First-principles data

According to GGA-PBEsol, Pb2HfTiO6 in P4mm has an average volume per atom of 13.3 Å³/atom.
At the r²SCAN level, Ge1 Ir3 P2 Sc3 in P-62m shows an intrinsic resistivity at 300 K of 36.3 μΩ-cm.
At the r²SCAN level, Li1 Ni2 Si1 in Fm-3m shows a theoretical density of 6.13 g/cm3, an energy relative to competing phases of -47 meV per atom, a cohesion energy of 4.37 eV atom⁻¹ and a D(E<sub>F</sub>) of 0.54 per eV per atom.
At the HSEsol level, the Mo<sub>W</sub> defect in a sheet of Te2 W1 (site fraction 1/12) shows a calculated largest gap near E<sub>F</sub> of 1.513 eV and a calculated gap between the highest occupied and lowest unoccupied levels of 1.513 eV.
According to HSE06+D3, F2 H5 In1 N2 in Cm has a calculated smallest direct band-gap energy E<sub>g</sub>,dir of 4.61 eV, a theoretical density of 3.31 g/cm3 and an energy relative to competing phases of 26 meV per atom.
At the PET-MAD-S 1.6 (machine-learned potential) level, Ti<sub>2</sub>CIn MAX phase shows a formation enthalpy of -0.83 eV atom⁻¹.
According to r2SCAN+rVV10, Bi2 Se3 in Immm has a net spin moment of 0.00 μB/atom.
At the r²SCAN level, Rb4OBr2 in I4/mmm shows a theoretical density of 3.36 g/cm3, an energy relative to competing phases of 8 meV per atom and a cohesion energy of 2.81 eV atom⁻¹.
At the r²SCAN level, Co1 Ni1 S4 in P2<sub>1</sub>/c shows an average volume per atom of 14.7 Å³/atom.
At the r2SCAN+U level, Li2VO3 in Imm2 shows a theoretical density of 3.67 g/cm3.
According to PET-OMAD-S (machine-learned potential), AuCu3-type ScGa<sub>3</sub> has a modulus of rigidity (Hill average) of 38.99 GPa, an E<sub>Hill</sub> of 100.2 GPa, an elastic tensor component C<sub>11</sub> of 134.2 GPa, an elastic tensor component C<sub>12</sub> of 49.59 GPa, an elastic tensor component C<sub>44</sub> of 36.92 GPa and an isotropic Poisson ratio (VRH) of 0.285.
At the PBEsol+D3 level, the F<sub>i</sub><sup>×</sup> defect in Cl8 Li6 Zn1 in Fm-3m (supercell of 30 atoms) shows a net spin magnetic moment per cell of 1 Bohr magnetons and a largest local spin magnetic moment μ<sub>spin</sub> of 0.243 Bohr magnetons.
At the r²SCAN level, Si2B2O7 in C2 shows a theoretical density of 2.57 g/cm3, an energy relative to competing phases of 14 meV per atom and a cohesion energy of 6.57 eV atom⁻¹.
According to r²SCAN, Rb1 Se2 Y1 in R-3m has a theoretical density of 4.49 g/cm3 and a cohesion energy of 4.52 eV atom⁻¹.
According to r2SCAN+rVV10, KNaAgBi in P4/nmm has a net spin moment of 0.00 μB/atom.
At the r2SCAN+rVV10 level, Br2 Fr2 I4 Te1 in I4/mmm shows an average volume per atom of 42.5 Å³/atom.
At the r2SCAN+U level, Mn3O4(OH)2 in C2 shows a maximum atomic magnetic moment μ<sub>max</sub> of 4.03 Bohr magnetons, a magnetic polarization J of 1.34 T and a min(E<sub>non</sub>-FM) − E<sub>FM</sub> of 6 meV per magnetic atom.
At the PET-OMat-S (machine-learned potential) level, Co6 Ta1 Ti1 in P-6m2 shows a lowest Γ-point phonon frequency excluding acoustic modes (imaginary reported as negative) of 100.2 cm⁻¹.
At the GGA-PBEsol level, the v<sub>Cd</sub><sup>×</sup> defect (site 1 of 5) in Cd5 Hg1 S5 Se1 in P3m1 (supercell of 36 atoms) shows a mean outward relaxation of the nearest neighbours around the defect of -0.109 angstrom and a maximum atomic displacement in the host lattice of 0.182 angstrom.
According to r2SCAN+rVV10, NiAsP in Pmn21 has a theoretical density of 6.14 g/cm3, an energy relative to competing phases of 21 meV per atom, a cohesion energy of 4.20 eV atom⁻¹ and a D(E<sub>F</sub>) of 0.32 per eV per atom.
According to LDA, a sheet of As in Cmce (3 layers) has a calculated band gap of 0.17 eV. When bulk As (Cmce) is measured, the band gap is 0.29 eV (quoted from a scanning tunnelling study).
At the r²SCAN level, La1 O1 Se1 Tl1 in P2<sub>1</sub>/m shows a formation enthalpy of -2.26 eV atom⁻¹.
At the r²SCAN level, HfN in P63/mmc shows a theoretical density of 13.83 g/cm3 and a D(E<sub>F</sub>) of 0.213 per eV per atom. In the lab, HfN (cubic, Fm-3m) shows a density of 13.7 g/cm³ (approximate).
At the r2SCAN, from the optical spectrum level, Mg6 Si4 Sr1 in R-3c shows a plasma frequency of the Drude term of 2.61 eV.
According to GGA-PBEsol, Nb1 Si1 Ta1 in P3m1 has a unit-cell parameter a of 3.314 angstrom, a lattice constant c of 5.424 angstrom, a theoretical density of 9.718 g/cm3 and a mean nearest-neighbour distance of 2.539 angstrom.
According to r2SCAN+U, tetragonal La<sub>4</sub>Ni<sub>3</sub>O<sub>10</sub> has a formation enthalpy of -2.71 eV atom⁻¹.
At the GGA-PBE level, the O<sub>F</sub> defect in F6 Fe1 Li3 in P-31m (x_O = 5.56%) shows a net spin magnetic moment per cell of 14 Bohr magnetons and a largest local spin magnetic moment μ<sub>spin</sub> of 3.604 Bohr magnetons.
At the PBE0 level, F6 In1 Li1 Rb2 in Fm-3m shows a calculated smallest direct band-gap energy E<sub>g</sub>,dir of 8.56 eV, a theoretical density of 4.47 g/cm3 and an energy relative to competing phases of -1 meV per atom.
At the r²SCAN level, Sr3Fe2TeO9 in P-3c1 shows a net spin moment of 0.00 μB/atom.
At the r2SCAN+U level, CdFeF4 in P2/c shows an average volume per atom of 12.5 Å³/atom.
According to r²SCAN, Gd1 Mg5 in F-43m has a theoretical density of 3.10 g/cm3, a cohesion energy of 2.10 eV atom⁻¹ and a D(E<sub>F</sub>) of 0.49 per eV per atom.
At the r2SCAN+rVV10 level, Hf1 Se1 Te2 in P2<sub>1</sub>/m shows a theoretical density of 7.58 g/cm3, an energy relative to competing phases of 72 meV per atom, a cohesion energy of 4.48 eV atom⁻¹ and a D(E<sub>F</sub>) of 0.18 per eV per atom.